When Hf₆Al₃CN₂ (#12) is calculated with r2SCAN+SOC, the volume is 15.9 Å³ per atom.
When Fe₈Zn (#139) is calculated with r²SCAN, the volume is 11.9 Å³ per atom.
We ran MACE-MPA-0 (machine-learned potential) on BaSrCa₂O₂Te₂ (#156) and found that its volume is 30.2 Å³ per atom.
We ran r²SCAN on Zr₃Ga₄ (#71) ((001) in-plane biaxial strain of +0.5%) and found that its volume is 18.8 Å³ per atom.
When Sr₂AuN (#166) is calculated with MACE-MPA-0 (machine-learned potential), the volume is 24.9 Å³ per atom. Experiment gives Sr2AuN (Cmcm) a volume of 23.61 Å³/atom (diffraction).
We ran PET-MAD-S 1.6 (machine-learned potential) on Pb₈S₅SeTe₂ (#10) (+3% uniaxial strain parallel to [001]) and found that its volume is 29.4 Å³ per atom.
We ran PET-OMAD-S (machine-learned potential) on BaCaW₂O₈ (#119) and found that its volume is 17.2 Å³ per atom.
We ran r²SCAN on a chemically disordered alloy of AgGaSe₀.₅S₁.₅ (#122) and found that its volume is 22.3 Å³ per atom.
We ran revTPSS on Ni₂ZrAl (#225) and found that its volume is 13.9 Å³ per atom.
When ZnAlSiN₃ (#122) is calculated with r2SCAN+rVV10, the volume is 10.2 Å³ per atom.
We ran r2SCAN+rVV10 on RbNa₂Ag₃As₂ (#166) and found that its volume is 24.3 Å³ per atom.
We ran r2SCAN+U on a chemically disordered alloy of Ta₂V₀.₅Cr₀.₅O₆ (#136) and found that its volume is 11.6 Å³ per atom.
We ran SevenNet-0 (machine-learned potential) on Cd2Pb2SSe3 (P3m1) and found that its volume is 33.2 Å³ per atom.
We ran r²SCAN on Sc₆Pd₅In (#71) and found that its volume is 18.6 Å³ per atom.
We ran SevenNet-l3i5 (machine-learned potential) on La₃Ag₂NiGa₂Sn (#38) and found that its volume is 24.1 Å³ per atom.